Q: What unit cell volume has been measured for Bi2Ru2O7 (pyrochlore, Fd-3m, 88 atoms per cell, ceramic, X-ray diffraction)?
A: 1092 Å³, or 12.41 Å³ per atom.

Task: give the experimental result for SmNiBi (F-43m, Z = 4, polycrystal, powder X-ray diffraction).
Answer: unit cell volume 266.2 Å³, or 22.18 Å³ per atom